Within DFT-r2SCAN, PaBa2TlO6 [C2/m] is found to have a density of 8.04 g/cm³ and a cohesive energy of 5.83 eV/atom.
TaTiBaKO6 [R3m] was studied in DFT-r2SCAN, where its volume equals 13 Å³ per atom.
Within DFT (LDA), TaTiC2 [P4/mmm] (remark: doubtful: it includes the strain energy of another functional's geometry) is found to have a formation energy of -0.9 eV per atom.
MoTiTaP3 [P3m1] was studied in DFT-PBEsol, where its lowest optical phonon at the zone centre (negative if imaginary) equals 141.0 cm⁻¹.
Within GFN1-xTB (tight binding), NiCo2Si6 [P-3m1] (-2.4% biaxial strain in the (0001) plane) is found to have a lowest optical phonon at the zone centre (negative if imaginary) of 63.11 cm⁻¹.
Within DFT-HSE06, copper(I) tetraiodomercurate(II) [I-4] is found to have a calculated band gap of 1.7 eV. When Cu2HgI4 (I-42m) is measured, the band gap is 1.96 eV (film, optical measurement).
SnGeBi2Sb2Te8 [Cm] was studied in PBE+D3(BJ), where its mean distance from Bi to its 6 nearest neighbours equals 3.133 Å and its mean distance from Sb to its 6 nearest neighbours equals 3.103 Å.
Within SCAN, AuLi3 [Fm-3m] (-3% uniaxial strain along [001]) is found to have a volume of 15 Å³ per atom. In experiments on unstrained AuLi3 (Fm-3m), the volume is 15.64 Å³/atom (diffraction).
Within DFT-PBEsol, Cd4SeS3 [P-43m] is found to have a bulk modulus of 59 GPa.
SnMn2S4 [Cmmm] was studied in DFT-r2SCAN, where its magnetic moment equals 0.0 μB per atom.
VNiCs2Br6 [Fm-3m] was studied in r²SCAN+U+rVV10, where its density-of-states mass of the electrons equals 2.24 mₑ, its electrons' least distance to the next band, among the states near their edge equals 0.13 eV, its electron mass in the lightest direction equals 1.81 mₑ, its electron mass in the heaviest direction equals 1.81 mₑ, its electrons' distance to the next band at their edge equals 0.23 eV and its density-of-states mass of the holes equals 8.47 mₑ.
Within DFT-PBE, the Va_{Ta}^{0} defect in TaHfC2 [R-3m] (28-atom cell, from the pure elements) is found to have a formation energy of 6.0 eV.
Ba3Ti2Tc2O11 [Cmm2] was studied in DFT-r2SCAN, where its largest atomic moment equals 1.49 μB, its magnetisation equals 0.00 T and its lead of parallel spins over the best other order equals -394 meV per magnetic atom.
IrRuNaO6 [P312] was studied in r²SCAN+rVV10, where its density equals 6.15 g/cm³, its energy above competing phases equals 47 meV/atom and its cohesive energy equals 4.70 eV/atom.
Within r²SCAN+U fit to orders, Monte Carlo, Ac2NiVO6 [R-3] (transition: Curie) is found to have a Curie temperature by the fit to orders of 62 K.
Within DFT (LDA), NbTa2N3 [P-6m2] is found to have a density of states within about 0.2 eV of the Fermi level of 0.067 states/eV per atom.
Sr2NiRhO6 [P1] was studied in DFT-r2SCAN, where its magnetic moment equals 0.0 μB per atom.
La3SiO [Pm-3m] was studied in DFT-r2SCAN, where its density equals 6.29 g/cm³, its energy above competing phases equals 102 meV/atom, its cohesive energy equals 5.35 eV/atom and its states at Fermi level equals 0.79 per eV per atom.
Within DFT (LDA), VHf2B6 [R-3m] is found to have a bulk modulus of 281 GPa.
LiNi2O4 [Fd-3m] (double counting: following, kelvin: 600) was studied in PBEsol+DMFT at 600 K, where its magnetic ions' share of the states at the poorer edge of the gap by DMFT, taken as 0 if there is no gap or a wide band sets it equals 0.0 %.
rhombohedral sodium azide (started as R-3m) was studied in HSEsol, where its calculated smallest direct gap equals 5.744 eV.
Within DFT-PBE, orthorhombic cesium lead bromide [Pnma] is found to have a calculated band gap of 2.9 eV.
Within r²SCAN+rVV10, a freestanding sheet of thallium(I) oxide [R-3m] (3 layers) is found to have a surface ionization energy of 5.0 eV.
AgTlTe [Pnma] was studied in DFT-r2SCAN, where its magnetic moment equals 0.0 μB per atom.
Within DFT-r2SCAN, Pt6WMg [Fm-3m] is found to have a density of 18.89 g/cm³, a cohesive energy of 5.94 eV/atom and a states at Fermi level of 0.67 per eV per atom.
Within PET-OMAD-S (machine-learned potential), YSc3Sb4 [Pm-3m] is found to have a volume of 26 Å³ per atom.
GaScYN3 [P3m1] was studied in mBJ, where its hole mass (harmonic mean over directions) equals 0.853 m_e.
Within DD-r²SCANH with spin-orbit coupling, GaInTe2 [P63mc] is found to have an excess of the least direct gap over the band gap by DD-r2SCANH of 0.05 eV.
graphite (carbon) [P63/mmc] (-3% uniaxial strain along [11-20]) was studied in GFN1-xTB (tight binding), where its volume equals 8 Å³ per atom. Experimentally, unstrained C (P63/mmc) has a volume of 8.82 Å³/atom (diffraction).
α-diplatinum silicide (-0.5% biaxial strain in the (001) plane) was studied in DFT-PBE, where its volume equals 16 Å³ per atom. Experiment gives unstrained Pt2Si (I4/mmm) a volume of 15.49 Å³/atom (diffraction).
Al4SiTe4 [I-4] was studied in DFT-PBE, where its magnetic moment equals 0.0 μB per atom.
Within DFT-r2SCAN, Sr2PbO4-type cadmium stannate is found to have a hole mass in the heaviest direction of 41.51 mₑ, a holes' distance to the next band at their edge of 0.02 eV, an electrons' least distance to the next band, among the states near their edge of 2.94 eV, a holes' least distance to the next band, among the states near their edge of 0.00 eV and a mean mass of the heavier carrier of 2.91 mₑ.